In experiments on ZnO (P63mc) at ambient pressure, the thermal conductivity is 55 W/(m K) (along c, 295 K, time-domain thermoreflectance). In experiments on ZnO (wurtzite, P63mc) at ambient pressure, the thermal conductivity is 60 W/(m K) (300 K) and the thermal conductivity is 60 W/(m K) (in the basal plane). At the PBEsol level, ZnO (6 GPa) shows a lowest optical phonon at the zone centre (negative if imaginary) of 85.33 cm⁻¹, a mean lattice thermal conductivity at 300 K of 43.74 W/(m K), a lattice thermal conductivity across the c axis at 300 K of 40.23 W/(m K), a lattice thermal conductivity along the c axis at 300 K of 50.76 W/(m K) and a mean lattice thermal conductivity at 300 K with a single isotope of each element of 49.25 W/(m K). At the GFN1-xTB (tight binding) level, In3BN4 (space group R-3m) shows a lowest optical phonon at the zone centre (negative if imaginary) of -699.6 cm⁻¹. Experimentally, unstrained Ti (P63/mmc) has a resistivity of 48 μΩ cm (single crystal, along c, 273 K) and an electron–phonon coupling constant of 0.38 (by McMillan's formula, from Tc and Debye temperature, mu* = 0.13). Experimentally, unstrained Ti (hexagonal, P63/mmc) has a resistivity of 45.4 μΩ cm (single crystal, in the basal plane, 298 K). According to r2SCAN, alpha-Ti (space group P6_3/mmc, no. 194) ((0001) plane strained biaxially by -0.8%) has a lowest optical phonon at the zone centre (negative if imaginary) of 144.2 cm⁻¹, a resistivity from phonons at 300 K (in the basal plane) of 44.58 μΩ cm, a resistivity from phonons at 300 K (along c) of 42.22 μΩ cm, an electron-phonon coupling constant λ of 0.521 and an electrons' mean free path at 300 K of 3.091 nm. According to MACE-MPA-0 (machine-learned potential), CsCl-type AlRu (+2% (001) biaxial strain, out-of-plane dimension fixed) has a lowest optical phonon at the zone centre (negative if imaginary) of 258.4 cm⁻¹. According to PBEsol, wurtzite GeC (space group P63mc) (at 1.5 GPa) has a lowest optical phonon at the zone centre (negative if imaginary) of 149.8 cm⁻¹, a mean lattice thermal conductivity at 300 K of 261.0 W/(m K), a lattice thermal conductivity across the c axis at 300 K of 265.4 W/(m K), a lattice thermal conductivity along the c axis at 300 K of 252.1 W/(m K) and a mean lattice thermal conductivity at 300 K with a single isotope of each element of 871.3 W/(m K). According to PBE, tetragonal W2TaMo (space group P4/mmm, no. 123) has a lowest optical phonon at the zone centre (negative if imaginary) of 144.5 cm⁻¹. Experiment gives TaB2 (P6/mmm) a resistivity of 33 μΩ cm (298 K) and a resistivity of 37.4 μΩ cm (293 K). At the PBEsol level, AlB2-type TaB2 shows a lowest optical phonon at the zone centre (negative if imaginary) of 412.3 cm⁻¹, a resistivity from phonons at 300 K (in the basal plane) of 9.556 μΩ cm, a resistivity from phonons at 300 K (along c) of 9.463 μΩ cm, an electron-phonon coupling constant λ of 0.865 and an electrons' mean free path at 300 K of 6.610 nm. At the PET-MAD-S 1.6 (machine-learned potential) level, cubic K3Sb (space group Fm-3m) shows a lowest optical phonon at the zone centre (negative if imaginary) of 61.42 cm⁻¹. At the PBEsol level, trigonal Cd2CaSb2 (space group P-3m1, no. 164) shows a lowest optical phonon at the zone centre (negative if imaginary) of 43.37 cm⁻¹. According to GFN1-xTB (tight binding), PbTe (space group P63/mmc) has a lowest optical phonon at the zone centre (negative if imaginary) of 58.21 cm⁻¹. According to AM05, tetragonal ordered CoGa0.5Al0.5 (space group P4/mmm, no. 123) ((110) plane strained biaxially by +2%) has a lowest optical phonon at the zone centre (negative if imaginary) of 163.7 cm⁻¹. According to PBEsol, trigonal HfZr2CN2 (space group P-3m1, no. 164) has a lowest optical phonon at the zone centre (negative if imaginary) of 114.6 cm⁻¹, a resistivity from phonons at 300 K (in the basal plane) of 12.91 μΩ cm, a resistivity from phonons at 300 K (along c) of 15.85 μΩ cm, an electron-phonon coupling constant λ of 0.571 and an electrons' mean free path at 300 K of 7.136 nm. According to PBEsol, trigonal Ti2HfCN2 (space group P-3m1, no. 164) has a lowest optical phonon at the zone centre (negative if imaginary) of 133.1 cm⁻¹, a resistivity from phonons at 300 K (in the basal plane) of 14.36 μΩ cm, a resistivity from phonons at 300 K (along c) of 22.11 μΩ cm, an electron-phonon coupling constant λ of 0.532 and an electrons' mean free path at 300 K of 6.073 nm. At the MACE-MPA-0 (machine-learned potential) level, Zr2RuC (space group P63/mmc) shows a lowest optical phonon at the zone centre (negative if imaginary) of 42.05 cm⁻¹. At the PBEsol level, defect chalcopyrite Ga2ZnS4 shows a lowest optical phonon at the zone centre (negative if imaginary) of 104.2 cm⁻¹, a mean lattice thermal conductivity at 300 K of 12.83 W/(m K), a lattice thermal conductivity across the c axis at 300 K of 11.46 W/(m K), a lattice thermal conductivity along the c axis at 300 K of 15.57 W/(m K) and a mean lattice thermal conductivity at 300 K with a single isotope of each element of 13.23 W/(m K). At the PBEsol level, TaWMoAs3 (space group P3m1) shows a lowest optical phonon at the zone centre (negative if imaginary) of 111.8 cm⁻¹, a resistivity from phonons at 300 K (in the basal plane) of 27.83 μΩ cm, a resistivity from phonons at 300 K (along c) of 17.84 μΩ cm, an electron-phonon coupling constant λ of 0.338 and an electrons' mean free path at 300 K of 6.217 nm. According to PET-MAD-S 1.6+D3(BJ) (machine-learned potential), AlBNP (space group P3m1) (-1.5% uniaxial strain along [1-100]) has a lowest optical phonon at the zone centre (negative if imaginary) of 196.4 cm⁻¹. According to PBEsol, beta-Cu3Sb has a lowest optical phonon at the zone centre (negative if imaginary) of 84.29 cm⁻¹. As measured, BN (P63/mmc) has a thermal conductivity of 420 W/(m K) (in the basal plane, 295 K, time-domain thermoreflectance). As measured, BN (cubic, F-43m) has a thermal conductivity of 760 W/(m K) (300 K). As measured, BN (hexagonal (α-BN), P63/mmc) has a thermal conductivity of 2.9 W/(m K) (along c). According to PBEsol, w-BN (space group P6_3mc, no. 186) has a lowest optical phonon at the zone centre (negative if imaginary) of 468.1 cm⁻¹, a mean lattice thermal conductivity at 300 K of 714.6 W/(m K), a lattice thermal conductivity across the c axis at 300 K of 734.1 W/(m K), a lattice thermal conductivity along the c axis at 300 K of 675.5 W/(m K) and a mean lattice thermal conductivity at 300 K with a single isotope of each element of 1332 W/(m K). According to PBEsol, trigonal RhCu (space group P-3m1, no. 164) (at the lattice parameters of RuRh) has a lowest optical phonon at the zone centre (negative if imaginary) of 75.69 cm⁻¹, a resistivity from phonons at 300 K (in the basal plane) of 12.41 μΩ cm, a resistivity from phonons at 300 K (along c) of 14.34 μΩ cm, an electron-phonon coupling constant λ of 0.319 and an electrons' mean free path at 300 K of 6.066 nm. At the SevenNet-l3i5 (machine-learned potential) level, In2AlNP2 (space group Imm2) shows a lowest optical phonon at the zone centre (negative if imaginary) of 67.53 cm⁻¹. At the PBEsol level, tetragonal Al3RuPtRh (space group P4mm, no. 99) shows a lowest optical phonon at the zone centre (negative if imaginary) of 92.51 cm⁻¹, a resistivity from phonons at 300 K (in the basal plane) of 9.974 μΩ cm, a resistivity from phonons at 300 K (along c) of 7.497 μΩ cm, an electron-phonon coupling constant λ of 0.227 and an electrons' mean free path at 300 K of 37.66 nm. According to MACE-MPA-0 (machine-learned potential), tetragonal Al4Ga4CoGd2 (space group P4/mmm, no. 123) has a lowest optical phonon at the zone centre (negative if imaginary) of 68.21 cm⁻¹. At the PBEsol level, rhombohedral WVCP (space group R3m, no. 160) shows a lowest optical phonon at the zone centre (negative if imaginary) of 201.4 cm⁻¹, a resistivity from phonons at 300 K (in the basal plane) of 34.94 μΩ cm, a resistivity from phonons at 300 K (along c) of 53.50 μΩ cm, an electron-phonon coupling constant λ of 0.630 and an electrons' mean free path at 300 K of 3.785 nm. At the PBEsol level, trigonal HgPb2Te3 (space group P-3m1, no. 164) shows a lowest optical phonon at the zone centre (negative if imaginary) of 39.08 cm⁻¹. According to PBE, rhombohedral HgBaO2 (space group R-3m, no. 166) has a lowest optical phonon at the zone centre (negative if imaginary) of 72.70 cm⁻¹. At the PBEsol level, cubic NaSbF6 (space group Fm-3m, no. 225) ([111] axis strained uniaxially by -1.5%) shows a lowest optical phonon at the zone centre (negative if imaginary) of -37.54 cm⁻¹. According to LDA, rutile OsO2 has a lowest optical phonon at the zone centre (negative if imaginary) of 156.9 cm⁻¹. According to PBEsol, half-Heusler BiNiY has a lowest optical phonon at the zone centre (negative if imaginary) of 152.3 cm⁻¹, a mean lattice thermal conductivity at 300 K of 8.480 W/(m K) and a mean lattice thermal conductivity at 300 K with a single isotope of each element of 8.571 W/(m K). At the PET-OMat-S (machine-learned potential) level, PtNi4Zn5 (space group C2/m) shows a lowest optical phonon at the zone centre (negative if imaginary) of 70.78 cm⁻¹. At the PET-OMAD-S (machine-learned potential) level, rhombohedral ordered Mg0.5Zn0.5O (space group R-3m, no. 166) (+1.6% [1-100] uniaxial strain, lateral dimensions fixed) shows a lowest optical phonon at the zone centre (negative if imaginary) of 155.9 cm⁻¹. At the PBE level, hcp Y (space group P6_3/mmc, no. 194) shows a lowest optical phonon at the zone centre (negative if imaginary) of 87.78 cm⁻¹.